DFT results

GGA-PBEsol run on K2NaGaCl6 (Fm-3m) finished: computed band gap = 2.80 eV
PET-OMat-S (machine-learned potential) run on A15 Mo3Os (Pm-3n) finished: E_f = -0.02 eV/atom
r²SCAN+D4 run on stibioclaudetite (SbAsO3) finished: static relative permittivity = 9.1
r²SCAN+rVV10 run on ScOCl (Pmmn) finished: computed Kane parameter Ep for the transition across the lowest direct bandgap = 0.60 eV
MACE-MPA-0 (machine-learned potential) run on Pt2GeSi (Pmn21) finished: cell volume per atom = 16.0 Å^3/atom
DFT-LDA run on In3GaSe2S2 (P3m1), neutral sulfur monovacancy (next to 3 In), 32-atom simulation cell, with respect to the elemental phases (remark: doubtful: it includes the strain energy of another functional's geometry) finished: formation enthalpy = 2.69 eV
r²SCAN run on LuCrB4 (Cmmm), NSP calculation finished: elastic shear modulus = 220 GPa, Young's modulus of elasticity = 498 GPa
MACE-MPA-0 (machine-learned potential) run on TiHfCN (P3m1) finished: lowest zone-center optical phonon frequency (negative if imaginary) = 176.1 cm-1
r²SCAN+rVV10 run on MoO3 (Pm) finished: E_f = -2.05 eV/atom [expt.: MoO3 (orthorhombic, Pnma): formation enthalpy -745 kJ/mol (298 K)]
r²SCAN run on Li3Al2H8(BH4) (Cmc21) finished: net spin moment = 0.00 Bohr magnetons per atom
r²SCAN run on TaNbRu2 (P4/mmm) finished: in-plane ρλ product = 8.254 10⁻¹⁶ Ω m², c-axis resistivity scaling figure of merit (ρ0λ) = 8.307 10⁻¹⁶ Ω m²
r²SCAN+U run on O1-NiO2 (P-3m1) finished: density = 4.89 g/cm3, energy relative to the most stable decomposition products = 145 meV per atom
GGA-PBE run on SrMg2Sb2 (C2/m) (remark: doubtful: the cell isn't fully relaxed) finished: cell volume per atom = 31.4 Å^3/atom [expt.: SrMg2Sb2 (P-3m1): volume 29.96 Å³/atom (diffraction)]
r²SCAN+SOC run on AgCuSn2 (P3m1) finished: DOS within ~0.2 eV of EF = 0.430 states/eV per atom
HSEsol run on RbZnAuSe2 (Cmme) finished: computed direct band gap = 2.38 eV, density = 6.18 g/cm3, energy relative to the most stable decomposition products = 7 meV per atom
r²SCAN run on RbNaY2O4 (P2/m) finished: density = 4.58 g/cm3, energy relative to the most stable decomposition products = 62 meV per atom, cohesive energy = 5.62 eV/atom